DFT results

Within N12, Al3Ga2PAs4 in Imm2 is found to have a lowest optical phonon frequency at Γ (imaginary shown as negative) of 59.05 cm⁻¹.

Within r2SCAN meta-GGA, trigonal Y6Al3S14 in P3 is found to have a density of states at the Fermi level of 0.29 per eV per atom.

monoclinic K2Cu3P4O12F4 in P21/c was studied in r2SCAN meta-GGA, where its √⟨u_a²⟩ of P at 298 K equals 0.098 Å, its rms displacement of P along the b axis at 298 K equals 0.094 Å, its rms thermal displacement of P atoms parallel to c at 298 K equals 0.098 Å, its √⟨u_a²⟩ of O at 298 K equals 0.127 Å, its rms displacement of O along the b axis at 298 K equals 0.119 Å and its rms thermal displacement of O atoms parallel to c at 298 K equals 0.128 Å.

rhombohedral NaCeTi2O6 in R32 was studied in HSE06 hybrid DFT, where its calculated smallest direct gap equals 2.08 eV.

monoclinic Li2Ta3N5 in C2/m was studied in r2SCAN meta-GGA, where its shear modulus of elasticity equals 173 GPa and its modulus of elasticity in tension equals 423 GPa.

Within r2SCAN+rVV10, trigonal Bi4As2Se3 in P-3m1 is found to have an incompressibility of 43 GPa.

orthorhombic GeAs2 in Pbam was studied in r2SCAN+rVV10, where its incompressibility equals 27 GPa.

As measured, Sb2Te3 (R-3m) has a bulk modulus of 30.2 GPa (powder, high-pressure X-ray diffraction). rhombohedral Sb2Te3 in R-3m was studied in r2SCAN+rVV10, where its incompressibility equals 31 GPa.

orthorhombic Cu3SbS3 in Pnma was studied in HSE06+D3, where its net spin moment equals 0.0 μB per atom.

Within r2SCAN meta-GGA, tetragonal La4PdGe2 in I-42d is found to have a d_NN(La–Pd) of 2.96 Å and a d_NN(La–Ge) of 3.05 Å.

orthorhombic MgMnHfS4 in Imma was studied in r2SCAN meta-GGA, where its ΔE_hull equals 44 meV per atom, its E_coh per atom equals 4.83 eV per atom, its ρ_calc equals 4.29 g cm⁻³ and its DFT+SOC formation energy equals -1.527 eV per atom.

orthorhombic LiMgPtO4 in Imma was studied in r2SCAN meta-GGA, where its mean local plus induced spin moment per Pt atom equals 0.97 Bohr magnetons.

hexagonal Nd3CuSiS7 in P63 (at 300 K) was studied in r2SCAN meta-GGA, where its median mean free path of heat carriers equals 45 nm, its median group velocity v_g of the heat carriers equals 2.6 km/s and its median phonon lifetime (heat-carrying modes) equals 18 ps.

NbTi3Sb2P2 in P3m1 was studied in DFT (PBEsol), where its lowest optical phonon frequency at Γ (imaginary shown as negative) equals 99.83 cm⁻¹.

Within r2SCAN+rVV10, K2MgSiSe4 in I-42m is found to have a potassium 3p occupation number per atom of 6.0, a potassium 3p band centre (filled states only, valence band top at zero) of -13.23 eV, a silicon 3p occupation number per atom of 2.3, a selenium 4p occupation number per atom of 4.9 and a selenium 4p band centre (filled states only, valence band top at zero) of -1.57 eV.

Within r2SCAN meta-GGA, rhombohedral CaAl2ZrO6 in R3 is found to have an E_f of -3.4 eV per atom.